First-principles data

HSE06@PBE gives Zr2N2O [I4/mmm] a calculated direct band gap of 3.291 eV.

DFT-r2SCAN gives trigonal Cs5Ag3Cl4 [#164] an optical transmission window width above the lowest-energy plasmon of 4.11 eV, a hyperbolic bandwidth of 1.53 eV, a CIELAB chroma of 52, a L* of 47, a redness (a*) of 32 and a yellowness (b*) of 41.

DFT-PBE gives Pb_In in rhombohedral InAlO3 [#155] (1 in 8) an a-axis lattice constant of 5.276 Å, a cell parameter along the c axis of 13.79 Å, a ⟨dNN⟩ (dopant site, 6-fold coordination) of 2.352 Å and an atomic volume change ΔΩ/Ω0 of 1.575 %.

DFT-r2SCAN gives monoclinic calcium superoxide [#5] a crystallographic density Dx of 2.30 g/cm³, an energy above the convex hull of competing phases of 195 meV/atom and a cohesive energy per atom of 3.80 eV per atom.

HSE06 with spin-orbit coupling predicts that cubic LiYPb [#216] has a HSE06 single-axis weight of the spin polarisation at the bottom of the conduction band of 50 %, a conduction-band-edge spin splitting calculated with HSE06 of 3 meV, a HSE06 band-gap energy (SOC included) of 0.87 eV, a spin splitting at the top of the valence band with the HSE06 hybrid functional of 5 meV, a coefficient of the k-linear term in the conduction-band-edge spin splitting calculated with HSE06 of 0.17 eV Å and a HSE06 k-linear spin-splitting coefficient at the VBM of 0.26 eV Å.

DFT-PBE predicts that cubic barium tellurite [#198] has a mean atomic volume of 21.0 Å³ per atom. Measurements on BaTeO3 (P21/m) find a volume of 18.76 Å³/atom (diffraction).

DFT-PBE predicts that rhombohedral GaAl3O6 [#146] has a net magnetization of 0.00 μB/atom.

r2SCAN+rVV10 gives orthorhombic NaBaPo3 [#63] a net magnetization of 0.00 μB/atom.

r2SCAN+rVV10 predicts that PbReO4Cl [Cm] has a formation energy from the elements of -1.66 eV per atom.

DFT-r2SCAN gives tetragonal Li2ZrSiO5 [#129] a formation energy from the elements of -3.01 eV per atom.

r2SCAN+D4 predicts that monoclinic NHCl4 [#8] has a mean atomic volume of 21.4 Å³ per atom.

EAM (force field) gives hcp Ag [P63/mmc] (at 4.5 GPa) (remark: without LO-TO splitting) a highest phonon wavenumber at q = 0 (without LO–TO splitting) of 191 1/cm.

DD-r2SCANH predicts that monoclinic sodium nitrate [#15] has a calculated band gap Eg of 8.92 eV.

r2SCAN+rVV10 gives rhombohedral Cs3W2I9 [#160] a maximum local magnetic moment of 2.05 Bohr magnetons and a spontaneous magnetization of 0.12 T.

r2SCAN+rVV10 predicts that ZrTeI [F-43m] has a bulk elastic modulus of 35 GPa.

DFT-HSE06 gives trigonal La4O5Te [#164] a formation energy from the elements of -3.28 eV per atom.

SevenNet-0 (machine-learned potential) predicts that rhombohedral Al4P3As [#166] has a frequency of the lowest Γ-point optical mode (negative values denote imaginary frequencies) of 102.4 1/cm.

r2SCAN+rVV10 predicts that tetragonal LiMnP [#129] has a net magnetization of 0.00 μB/atom.

DFT-r2SCAN gives Nb2Si2C3 [I4/mmm] a mean atomic volume of 11.4 Å³ per atom.

DFT-PBE predicts that orthorhombic EuAsTe [#62] has a crystallographic density Dx of 7.11 g/cm³, an energy above the convex hull of competing phases of 124 meV/atom, a cohesive energy per atom of 3.45 eV per atom and a total density of states (TDOS) at EF of 1.31 per eV per atom.

a calculation of effective masses (r2SCAN on HSE06's structure, without spin-orbit coupling) predicts that YIn(AsO4)2 [I-4m2] has an average effective mass of holes of 3.38 m_0, an electron density-of-states effective mass of 0.37 m_0, a lightest principal electron mass of 0.36 m_0, an effective electron mass mn* in the direction of largest mass of 0.39 m_0, an interband spacing to the next-higher band at the electron band edge of 2.97 eV and a density of states effective mass of holes mdh of 5.63 m_0.

r2SCAN+rVV10, harmonic gives Cs3Li2Cl5 [P-4m2] a frequency of the lowest-lying optic mode at the Brillouin-zone centre (r²SCAN, imaginary taken as negative) of 18 1/cm, a highest Γ-point phonon frequency without LO-TO splitting (r2SCAN) of 404 1/cm, a minimum r2SCAN phonon frequency at cell-doubling zone-boundary points (negative if imaginary) of 9 1/cm, a max. imag. phonon freq. (r2SCAN, listed as negative, 0 if none) of 0 1/cm, a r²SCAN maximum phonon frequency ω_max of 419 1/cm and a mean vibrational frequency from the r²SCAN functional of 146 1/cm.

vdW-DF-C09 gives cubic MgAg2Cd [#225] a calculated band gap Eg of 0.00 eV.

PBE+D3(BJ)+U predicts that the (110) face of zinc-blende ZnO (9.8 Å film) (remark: doubtful: it includes the strain energy of another functional's geometry) has an E_surf of 1.19 J/m^2.